Task: estimate the GGA-PBEsol result for In2GaN3 (space group P-3m1).
Answer: elastic tensor component C33 387.1 GPa, elastic tensor component C44 102.7 GPa, ν (Hill average) 0.288, polycrystalline longitudinal sound velocity 6.213 km/s, vt (polycrystal) 3.387 km/s and elastic-constant Debye temperature TD 498.0 K

Task: estimate the GGA-PBEsol result for ordered Hf0.5Zr0.5SiO4 (space group I-4m2).
Answer: enthalpy of formation -3.3 eV atom⁻¹

Task: estimate the r2SCAN+rVV10 result for Zn2HgS3 (space group Cmc21).
Answer: enthalpy of formation -0.7 eV atom⁻¹

Q: What does GGA-PBEsol give for Ti2AlC MAX phase (space group P63/mmc) (+1.5% biaxial strain in the (0001) plane)?
A: The out-of-plane strain normal to (0001) is -0.668 %.

Q: What does HSE06@PBE give for α-BeO?
A: The theoretical direct band gap is 9.511 eV.
In the lab, BeO (P63mc) shows a band gap of 10.6 eV (wurtzite).

Task: estimate the derived from HSE06 and from a study of the band edges with spin-orbit coupling (r2SCAN) result for AgLi2Sb (space group F-43m).
Answer: theoretical margin of the split-off energy over the gap that the coupling leaves -0.14 eV

Task: estimate the PBEsol+D3(BJ) result for rocksalt SrO (remark: doubtful).
Answer: orientationally averaged effective hole mass (harmonic average) 0.810 m₀

Task: estimate the GGA-PBE result for NbW2CN2 (space group P-6m2).
Answer: electronic density of states near the Fermi level (within about 0.2 eV) 0.306 states/eV per atom

Task: estimate the r²SCAN result for MgTa2S4 (space group Pnnm).
Answer: shear modulus 64 GPa and Young's modulus 158 GPa

Task: estimate the r²SCAN result for Ta6Ni8Os8Be7 (space group Fm-3m).
Answer: crystal density 14.64 g/cm^3, decomposition energy (negative if stable) 146 meV per atom, atomisation energy per atom 6.37 eV atom⁻¹ and D(EF) 0.64 per eV per atom

Q: What does r²SCAN give for Fe3LiK2Se4 (space group P2)?
A: The enthalpy of formation is -0.9 eV atom⁻¹.

Q: What does r²SCAN give for Bi2SeS2 (space group P3m1) (remark: without LO-TO splitting)?
A: The highest Γ-point phonon frequency is 253 cm⁻¹.

Q: What does GGA-PBEsol give for the (010) face of ZnCaF4 (space group Cmmm) (14.1 Å thick)?
A: The surface energy σ is 0.5 J/m2.

Q: What does r²SCAN give for TaLaKRbO5 (space group P4/nmm)?
A: The crystal density is 5.54 g/cm^3 and the atomisation energy per atom is 6.03 eV atom⁻¹.

Task: estimate the HSE06 defect energies in mass action result for a crystal of GaSe grown at anion share 1 and a temperature of 900 °C, with cadmium doping of 10^18.2 per cm³.
Answer: log10 hole carrier concentration (cm-3) 16.50

Task: estimate the PET-MAD, harmonic (on a structure that the potential relaxed and DFT didn't) result for MoCuKS4 (space group I-4) (element: K).
Answer: MLIP-predicted lowest ω_opt(Γ) (< 0 if imaginary) 7 cm⁻¹, ω_max(Γ) (MLIP, no LO-TO splitting) 460 cm⁻¹, lowest phonon frequency at cell-doubling wavevectors from a machine-learning potential (negative if imaginary) -9 cm⁻¹ and highest phonon wavenumber calculated with a machine-learning force field 476 cm⁻¹

Task: estimate the r2SCAN+U result for SnNiLiO4 (space group Imma).
Answer: crystal density 5.36 g/cm^3 and decomposition energy (negative if stable) 40 meV per atom

Q: What does r²SCAN give for ThPo (space group Pm-3m)?
A: The r2SCAN resistivity of a square wire of width 8 nm at 300 K is 17.6 μΩ·cm.

Q: What does r²SCAN give for MoF3 (space group Im-3)?
A: The crystal density is 3.48 g/cm^3, the decomposition energy (negative if stable) is 33 meV per atom and the atomisation energy per atom is 4.63 eV atom⁻¹.
When MoF3 (hexagonal, R-3c) is measured, the density is 4.64 g/cm³ (298 K).

Task: estimate the LDA result for Ru2PtNi (space group P-6m2).
Answer: enthalpy of formation 0.2 eV atom⁻¹

Task: estimate the PET-OMAD-S (machine-learned potential) result for In2AlPSb2 (space group I-4m2).
Answer: G_Hill 24.66 GPa, isotropic Young's modulus in the Voigt–Reuss–Hill (VRH) scheme 63.62 GPa, elastic tensor component C11 89.53 GPa, elastic tensor component C12 22.70 GPa, elastic tensor component C13 39.57 GPa and elastic tensor component C33 72.28 GPa

Q: What does EAM (force field) give for 2H-Ag (under uniaxial strain of +3% in the [1-100] direction, other dimensions fixed)?
A: The strain energy per atom is 6.827 meV per atom and the uniaxial stress σ (positive in tension) is 4.082 GPa.

Q: What does WC give for zincblende ZnS (space group F-43m)?
A: The theoretical direct band gap is 2.046 eV.
In experiments on it, the band gap is 3.68 eV (zincblende, 300 K).

Q: What does r2SCAN, for the best-conducting or the mean polarisation give for YPd2Ga3 (space group P6/mmm)?
A: The Epl of the lowest plasmon mode (best-conducting or average polarization) is 14.17 eV.